Task: estimate the HSE06 result for titanium molybdenum nitride (Ti5MoN6) in C2/m, monoclinic.
Answer: calculated E_gap 0.0 eV

Q: What does r2SCAN+rVV10 give for silver tantalum sulfide (AgTa2S4) in P3m1, trigonal?
A: The calculated E_gap is 0.0 eV.

Q: What does HSE06 give for iron boride (FeB2) in Pnma, orthorhombic?
A: The calculated E_gap is 1.2 eV.

As measured, PSU (P4/nmm) has a band gap of 0 eV (metallic, no gap).
Task: estimate the HSE06 result for PSU in I4/mmm, tetragonal.
Answer: calculated E_gap 0.0 eV

Q: What does r2SCAN+rVV10 give for zinc scandium indium telluride (ZnScInTe3) in P2_1/m, monoclinic?
A: The calculated E_gap is 0.5 eV.

Task: estimate the HSE06 result for sodium barium hydride (Na2BaH4) in Cmcm, orthorhombic.
Answer: calculated E_gap 3.9 eV

Task: estimate the vdW-DF-C09 result for strontium magnesium hydride (SrMg2H6) in P-31m, trigonal (-2.25% biaxial (11-20) strain at constant perpendicular cell length).
Answer: calculated E_gap 2.9 eV

Task: estimate the HSE06 result for AsBa3P2 in P-62m, hexagonal.
Answer: calculated E_gap 1.3 eV

Task: estimate the HSE06+D3 result for AgAlPo2 in I-42d (remark: without spin-orbit coupling).
Answer: calculated E_gap 0.7 eV

Task: estimate the HSE06 result for BaSrTiSe4 in P21/m.
Answer: calculated E_gap 2.6 eV

Q: What does vdW-DF-cx give for Bi2S2SnTe2 in R3m, rhombohedral (remark: doubtful: the gap is so narrow that the bands may be crossed or inverted)?
A: The calculated E_gap is 0.1 eV.

Task: estimate the DSH result for Ba3Sr3P3ICl2 in Cm.
Answer: calculated E_gap 2.7 eV

Q: What does HSE06 give for At2Bi3LiO4 in Amm2, orthorhombic?
A: The calculated E_gap is 1.8 eV.

Q: What does r2SCAN give for the Sr-Au-Zn compound SrAu4Zn2 in I4/mmm, tetragonal?
A: The calculated E_gap is 0.0 eV.

When ISSb (Pnma) is measured, the optical gap is 1.95 eV (paraelectric, 300 K, optical absorption edge).
Task: estimate the B3LYP result for paraelectric ISSb in Pnma, orthorhombic (remark: it relaxed far from the starting structure).
Answer: calculated E_gap 2.9 eV

Q: What does HSE06 give for a H2SSeY2(11-20) slab in P-3m1, trigonal (3.8 Å thick layer)?
A: The calculated E_gap is 2.3 eV.